First-principles data

compound	space group	theory	calculated Eg^dir [eV]	expt.
ScAl3N4	Pm	r²SCANh	5.046	-
InGaS3	P61	HSE06	3.265	band gap = 2.73 eV (imaging spectroscopic ellipsometry)